Simulation summary

1. FeMn2O5 (space group Cmcm): r2SCAN+U (remark: has imaginary modes; may be too low, without LO-TO splitting) maximum phonon wavenumber 767 cm⁻¹
2. In2TlRb3O6 (space group C2/m): DFT (r2SCAN) maximum phonon wavenumber 484 cm⁻¹, highest Γ-point LO phonon wavenumber 479 cm⁻¹, average phonon frequency 239 cm⁻¹, first-moment Debye temperature 459 K, maximum phonon gap width Δω_max 41 cm⁻¹, ZPE 44.5 meV per atom
3. BaY2MnS5 (space group I4/mcm): DFT (r2SCAN) maximum phonon wavenumber 418 cm⁻¹, highest Γ-point LO phonon wavenumber 414 cm⁻¹, average phonon frequency 175 cm⁻¹, first-moment Debye temperature 336 K, maximum phonon gap width Δω_max 75 cm⁻¹, ZPE 32.6 meV per atom
4. perovskite RuYO3: DFT (r2SCAN) maximum phonon wavenumber 666 cm⁻¹, highest Γ-point LO phonon wavenumber 666 cm⁻¹, average phonon frequency 347 cm⁻¹, first-moment Debye temperature 667 K, maximum phonon gap width Δω_max 0 cm⁻¹, ZPE 64.6 meV per atom
5. RhSbP (space group P21/c): DFT (r2SCAN) maximum phonon wavenumber 426 cm⁻¹, average phonon frequency 225 cm⁻¹, first-moment Debye temperature 431 K, maximum phonon gap width Δω_max 22 cm⁻¹, ZPE 41.8 meV per atom, cv at 298 K 0.262 J g⁻¹ K⁻¹
6. Ni8Fe (space group I4/mmm): DFT (r2SCAN) maximum phonon wavenumber 303 cm⁻¹, average phonon frequency 214 cm⁻¹, first-moment Debye temperature 411 K, maximum phonon gap width Δω_max 0 cm⁻¹, ZPE 39.8 meV per atom, cv at 298 K 0.389 J g⁻¹ K⁻¹
7. TeO3 (space group Pnma): DFT (r2SCAN) maximum phonon wavenumber 889 cm⁻¹, highest Γ-point LO phonon wavenumber 889 cm⁻¹, average phonon frequency 416 cm⁻¹, first-moment Debye temperature 797 K, maximum phonon gap width Δω_max 123 cm⁻¹, ZPE 77.3 meV per atom
8. Al4Mo (space group Cm): DFT (r2SCAN) maximum phonon wavenumber 434 cm⁻¹, average phonon frequency 252 cm⁻¹, first-moment Debye temperature 483 K, maximum phonon gap width Δω_max 0 cm⁻¹, ZPE 46.8 meV per atom, cv at 298 K 0.536 J g⁻¹ K⁻¹
9. RuAgO3 (space group R-3): DFT (r2SCAN) maximum phonon wavenumber 625 cm⁻¹, average phonon frequency 315 cm⁻¹, first-moment Debye temperature 604 K, maximum phonon gap width Δω_max 65 cm⁻¹, ZPE 58.6 meV per atom, cv at 298 K 0.387 J g⁻¹ K⁻¹
10. Na3TlO2 (space group Pnma): DFT (r2SCAN) maximum phonon wavenumber 482 cm⁻¹, highest Γ-point LO phonon wavenumber 482 cm⁻¹, average phonon frequency 213 cm⁻¹, first-moment Debye temperature 410 K, maximum phonon gap width Δω_max 0 cm⁻¹, ZPE 39.7 meV per atom
11. AuLiI4 (space group P21/c): r2SCAN+rVV10 maximum phonon wavenumber 248 cm⁻¹, highest Γ-point LO phonon wavenumber 248 cm⁻¹, average phonon frequency 104 cm⁻¹, first-moment Debye temperature 200 K, maximum phonon gap width Δω_max 24 cm⁻¹, ZPE 19.4 meV per atom
12. V4Ga2O9 (space group C2/c): r2SCAN+U maximum phonon wavenumber 704 cm⁻¹, highest Γ-point LO phonon wavenumber 692 cm⁻¹, average phonon frequency 381 cm⁻¹, first-moment Debye temperature 730 K, maximum phonon gap width Δω_max 0 cm⁻¹, ZPE 70.8 meV per atom
13. InAg2Dy (space group Fm-3m): DFT (r2SCAN) maximum phonon wavenumber 147 cm⁻¹, average phonon frequency 93 cm⁻¹, first-moment Debye temperature 179 K, maximum phonon gap width Δω_max 0 cm⁻¹, ZPE 17.4 meV per atom, cv at 298 K 0.199 J g⁻¹ K⁻¹
14. N-melilite (Y2Si3O3N4): DFT (r2SCAN) maximum phonon wavenumber 1076 cm⁻¹, average phonon frequency 495 cm⁻¹, first-moment Debye temperature 949 K, maximum phonon gap width Δω_max 77 cm⁻¹, ZPE 92.0 meV per atom, cv at 298 K 0.524 J g⁻¹ K⁻¹
15. trigonal YOF: DFT (r2SCAN) maximum phonon wavenumber 601 cm⁻¹, highest Γ-point LO phonon wavenumber 601 cm⁻¹, average phonon frequency 302 cm⁻¹, first-moment Debye temperature 580 K, maximum phonon gap width Δω_max 0 cm⁻¹, ZPE 56.2 meV per atom
16. Al2Sr3N4 (space group Pnna): DFT (r2SCAN) maximum phonon wavenumber 758 cm⁻¹, highest Γ-point LO phonon wavenumber 758 cm⁻¹, average phonon frequency 342 cm⁻¹, first-moment Debye temperature 655 K, maximum phonon gap width Δω_max 0 cm⁻¹, ZPE 63.5 meV per atom
17. La3MnInS7 (space group P63): DFT (r2SCAN) maximum phonon wavenumber 367 cm⁻¹, highest Γ-point LO phonon wavenumber 367 cm⁻¹, average phonon frequency 176 cm⁻¹, first-moment Debye temperature 338 K, maximum phonon gap width Δω_max 30 cm⁻¹, ZPE 32.8 meV per atom
18. Al2Be3Si6O18 (space group P6/mcc): DFT (r2SCAN) maximum phonon wavenumber 1296 cm⁻¹, highest Γ-point LO phonon wavenumber 1296 cm⁻¹, average phonon frequency 560 cm⁻¹, first-moment Debye temperature 1075 K, maximum phonon gap width Δω_max 43 cm⁻¹, ZPE 104.2 meV per atom [experiment: Debye temperature 799 K (from elastic constants, measured elastic constants)]
19. Ta5B6 (space group Cmmm): DFT (r2SCAN) maximum phonon wavenumber 781 cm⁻¹, average phonon frequency 401 cm⁻¹, first-moment Debye temperature 770 K, maximum phonon gap width Δω_max 227 cm⁻¹, ZPE 74.6 meV per atom, cv at 298 K 0.203 J g⁻¹ K⁻¹
20. NiBr2 (space group R-3m): r2SCAN+U+rVV10 maximum phonon wavenumber 237 cm⁻¹, highest Γ-point LO phonon wavenumber 234 cm⁻¹, average phonon frequency 140 cm⁻¹, first-moment Debye temperature 269 K, maximum phonon gap width Δω_max 11 cm⁻¹, ZPE 26.1 meV per atom
21. NiCaGe (space group P4/nmm): DFT (r2SCAN) maximum phonon wavenumber 232 cm⁻¹, average phonon frequency 158 cm⁻¹, first-moment Debye temperature 304 K, maximum phonon gap width Δω_max 0 cm⁻¹, ZPE 29.4 meV per atom, cv at 298 K 0.414 J g⁻¹ K⁻¹
22. YCa2SbO6 (space group R-3): DFT (r2SCAN) maximum phonon wavenumber 739 cm⁻¹, average phonon frequency 332 cm⁻¹, first-moment Debye temperature 638 K, maximum phonon gap width Δω_max 68 cm⁻¹, ZPE 61.8 meV per atom, cv at 298 K 0.509 J g⁻¹ K⁻¹
23. Ba2Zr6O13 (space group C2/m): DFT (r2SCAN) (remark: has imaginary modes; may be too low, without LO-TO splitting) maximum phonon wavenumber 754 cm⁻¹
24. Sr2ZnAs2 (space group Cmc21): r2SCAN+rVV10 maximum phonon wavenumber 223 cm⁻¹, highest Γ-point LO phonon wavenumber 223 cm⁻¹, average phonon frequency 129 cm⁻¹, first-moment Debye temperature 248 K, maximum phonon gap width Δω_max 0 cm⁻¹, ZPE 24.0 meV per atom